DFT results

HSE06+D3(BJ) gives monoclinic CdHg3O4 (Pm, #6) a calculated Eg of 1.50 eV.
r²SCAN predicts that ferroelectric lithium tantalate has a calculated Eg of 4.32 eV. When it is measured, the band gap is 4.53 eV (powder, diffuse reflectance).